Sr (Fm-3m) / PET-OMAD-S (machine-learned potential) / orientation-averaged linear thermal expansion coefficient α<sub>L</sub>(300 K) 23.61 ×10⁻⁶ K⁻¹ / Grüneisen coefficient at a temperature of 300 K 1.046 / molar heat capacity at constant pressure and 300 K 25.24 J/(mol K) / 298.15 K entropy 53.66 J/(mol K); vs experiment: linear thermal expansion coefficient 23 10⁻⁶/K, Grüneisen parameter 0.9, heat capacity 25.1 J/(mol K) (fcc), standard entropy 54.4 J/(mol K) (298 K)
fcc aluminum (Al) / PBEsol / orientation-averaged linear thermal expansion coefficient α<sub>L</sub>(300 K) 19.02 ×10⁻⁶ K⁻¹ / Grüneisen coefficient at a temperature of 300 K 2.008 / molar heat capacity at constant pressure and 300 K 23.77 J/(mol K) / 298.15 K entropy 26.74 J/(mol K); vs experiment: linear thermal expansion coefficient 23.6 10⁻⁶/K (fcc), Grüneisen parameter 2.17 (298 K, from thermal expansion data), heat capacity 24.6 J/(mol K) (298 K), standard entropy 28.3 J/(mol K) (298.15 K)
rhombohedral Ba<sub>3</sub>Al<sub>3</sub>Si<sub>2</sub>GeH<sub>3</sub> (No. 146) / PET-OMAD-S (machine-learned potential) / orientation-averaged linear thermal expansion coefficient α<sub>L</sub>(300 K) 13.91 ×10⁻⁶ K⁻¹ / Grüneisen coefficient at a temperature of 300 K 1.255 / molar heat capacity at constant pressure and 300 K 227.6 J/(mol K) / 298.15 K entropy 307.7 J/(mol K)
zinc-blende ZnS / PBE / orientation-averaged linear thermal expansion coefficient α<sub>L</sub>(300 K) 7.591 ×10⁻⁶ K⁻¹ / Grüneisen coefficient at a temperature of 300 K 0.864 / molar heat capacity at constant pressure and 300 K 45.60 J/(mol K) / 298.15 K entropy 60.18 J/(mol K); vs experiment: linear thermal expansion coefficient 6.2 10⁻⁶/K (zincblende, 300 K), Grüneisen parameter -0.14 (zincblende, low-temperature limit, from thermal expansion), heat capacity 46.02 J/(mol K) (sphalerite, 298 K), standard entropy 57.7 J/(mol K) (cubic, 298 K)
tetragonal AlBP<sub>2</sub> (No. 115) / LDA / orientation-averaged linear thermal expansion coefficient α<sub>L</sub>(300 K) 3.342 ×10⁻⁶ K⁻¹ / Grüneisen coefficient at a temperature of 300 K 0.602 / molar heat capacity at constant pressure and 300 K 73.76 J/(mol K) / 298.15 K entropy 63.88 J/(mol K)
cubic TaW<sub>7</sub> (No. 229) / PBEsol / orientation-averaged linear thermal expansion coefficient α<sub>L</sub>(300 K) 4.402 ×10⁻⁶ K⁻¹ / Grüneisen coefficient at a temperature of 300 K 1.656 / molar heat capacity at constant pressure and 300 K 192.64 J/(mol K) / 298.15 K entropy 260.16 J/(mol K)
cubic Ga<sub>4</sub>Sb<sub>3</sub>P (No. 215) / PBEsol / orientation-averaged linear thermal expansion coefficient α<sub>L</sub>(300 K) 6.000 ×10⁻⁶ K⁻¹ / Grüneisen coefficient at a temperature of 300 K 0.698 / molar heat capacity at constant pressure and 300 K 188.24 J/(mol K) / 298.15 K entropy 288.80 J/(mol K)
half-Heusler titanium nickel tin (TiNiSn) / PBEsol / orientation-averaged linear thermal expansion coefficient α<sub>L</sub>(300 K) 8.467 ×10⁻⁶ K⁻¹ / Grüneisen coefficient at a temperature of 300 K 1.553 / molar heat capacity at constant pressure and 300 K 69.81 J/(mol K) / 298.15 K entropy 86.13 J/(mol K); vs experiment: linear thermal expansion coefficient 10.3 10⁻⁶/K (cubic half-Heusler, 295 K, temperature-dependent powder X-ray diffraction)
orthorhombic cadmium sulfide (CdS) (No. 36) / PET-OMAD-S (machine-learned potential) / orientation-averaged linear thermal expansion coefficient α<sub>L</sub>(300 K) 3.191 ×10⁻⁶ K⁻¹ / Grüneisen coefficient at a temperature of 300 K 0.370 / molar heat capacity at constant pressure and 300 K 46.38 J/(mol K) / 298.15 K entropy 73.28 J/(mol K); vs experiment: CdS (P63mc): linear thermal expansion coefficient 4.2 10⁻⁶/K (300 to 343 K), Grüneisen parameter 0.49 (298 K), heat capacity 47.6 J/(mol K) (300 K); CdS (wurtzite, P63mc): standard entropy 71 J/(mol K) (298 K)
half-Heusler zirconium nickel tin (ZrNiSn) (No. 216) / PBEsol / orientation-averaged linear thermal expansion coefficient α<sub>L</sub>(300 K) 8.067 ×10⁻⁶ K⁻¹ / Grüneisen coefficient at a temperature of 300 K 1.564 / molar heat capacity at constant pressure and 300 K 71.01 J/(mol K) / 298.15 K entropy 92.94 J/(mol K); vs experiment: linear thermal expansion coefficient 12.1 10⁻⁶/K (313 to 963 K, dilatometry)
CsCl-type cesium bromide (CsBr) (No. 221) / PBEsol / orientation-averaged linear thermal expansion coefficient α<sub>L</sub>(300 K) 49.73 ×10⁻⁶ K⁻¹ / Grüneisen coefficient at a temperature of 300 K 2.198 / molar heat capacity at constant pressure and 300 K 54.38 J/(mol K) / 298.15 K entropy 114.24 J/(mol K); vs experiment: linear thermal expansion coefficient 47.1 10⁻⁶/K (283 K), Grüneisen parameter 1.93 (298.15 K, thermodynamic), heat capacity 52.9 J/(mol K) (298 K), standard entropy 113.1 J/(mol K) (298 K)
rock-salt BaO (Fm-3m), at 1.5 GPa / PBEsol / orientation-averaged linear thermal expansion coefficient α<sub>L</sub>(300 K) 12.44 ×10⁻⁶ K⁻¹ / Grüneisen coefficient at a temperature of 300 K 1.653 / molar heat capacity at constant pressure and 300 K 47.84 J/(mol K) / 298.15 K entropy 72.18 J/(mol K); vs experiment: BaO (B1, Fm-3m) at ambient pressure: linear thermal expansion coefficient 17.8 10⁻⁶/K (293 to 1148 K); BaO (Fm-3m) at ambient pressure: heat capacity 47.8 J/(mol K) (298 K), standard entropy 72 J/(mol K) (298.15 K); BaO (rock salt, Fm-3m) at ambient pressure: Grüneisen parameter 1.631 (298 K)